DFT results

According to r2SCAN+rVV10, TiO(IO₃)₂ (Cmc2₁) has a spontaneous polarisation of 11.3 μC/cm², a switching barrier upper bound of 1.3 meV/atom, a polar well depth upper bound of 1.3 meV/atom, an ideal switching field upper bound of 1.9 MV/cm and a non-polar reference's energy above the crystal of 1.3 meV/atom.
According to r²SCAN, LaInO₃ (P6₃cm) has a spontaneous polarisation of 3.8 μC/cm², a switching barrier upper bound of 0.9 meV/atom, a polar well depth upper bound of 0.9 meV/atom, an ideal switching field upper bound of 3.6 MV/cm and a non-polar reference's energy above the crystal of 0.9 meV/atom.
At the r2SCAN+U level, In₂AlMoO₆ (R3) shows a spontaneous polarisation of 75.1 μC/cm², a switching barrier upper bound of 61.3 meV/atom, a polar well depth upper bound of 35.4 meV/atom, an ideal switching field upper bound of 34.9 MV/cm and a non-polar reference's energy above the crystal of 35.4 meV/atom.
According to r2SCAN+rVV10, Ba₂ZnZrS₅ (Cmc2₁) has a spontaneous polarisation of 24.5 μC/cm², a switching barrier upper bound of 87.9 meV/atom, a polar well depth upper bound of 87.9 meV/atom, an ideal switching field upper bound of 43.2 MV/cm and a non-polar reference's energy above the crystal of 87.9 meV/atom.
At the r2SCAN+U level, Bi₃MnO₆ (Cmc2₁) shows a spontaneous polarisation of 22.8 μC/cm² and a switching barrier upper bound of 36.0 meV/atom.
At the r²SCAN level, CeHf₃O₈ (P1) shows a spontaneous polarisation of 44.9 μC/cm², a switching barrier upper bound of 90.7 meV/atom, a polar well depth upper bound of 90.7 meV/atom, an ideal switching field upper bound of 54.9 MV/cm and a non-polar reference's energy above the crystal of 90.7 meV/atom.
At the r²SCAN level, Bi4Ti3O12 (Pc) shows a spontaneous polarisation of 62.4 μC/cm², a switching barrier upper bound of 15.8 meV/atom, a polar well depth upper bound of 6.2 meV/atom, an ideal switching field upper bound of 12.2 MV/cm and a non-polar reference's energy above the crystal of 6.2 meV/atom. In the lab, it shows an electric polarisation of 50 μC/cm² (on a single crystal).